Simulation summary

| Formula | Space group | Case | Method | Remark | Result | measured |
|---|---|---|---|---|---|---|
| BAs | P-6m2, no. 187 | - | r2SCAN+rVV10 | doubtful | hole mass (harmonic mean over directions) 0.310 m_e | - |
| Ga4As3P | P-43m, no. 215 | - | PBE | - | hole mass (harmonic mean over directions) 0.080 m_e | - |
| NaLiTaNbO6 | R3 | -2.4% biaxial strain in the (0001) plane, other dimensions held | PBE | - | hole mass (harmonic mean over directions) 2.551 m_e; energy relative to the unstrained cell 12.03 meV/atom; mean in-plane stress, positive in tension -6.912 GPa | - |
| MgAgAs-type LuNiSb | - | - | PBEsol | doubtful: the gap is so narrow that the bands may be inverted | hole mass (harmonic mean over directions) 0.240 m_e | hole mass 1.2 m_e (300 K, density-of-states mass) |
| thallium bismuth sulfide (TlBiS2) | R-3m, no. 166 | - | GLLB-SC | - | hole mass (harmonic mean over directions) 0.205 m_e | - |
| HfSiC2 | P3m1, no. 156 | - | GLLB-SC | - | hole mass (harmonic mean over directions) 1.898 m_e | - |
| La2ScGaO6 | P4/mmm | - | PBE | - | hole mass (harmonic mean over directions) 0.803 m_e | - |
| Cs-Au compound CsAu | Pm-3m, no. 221 | biaxial ε∥ = +2.4%, (110) plane | WC | - | hole mass (harmonic mean over directions) 0.128 m_e | - |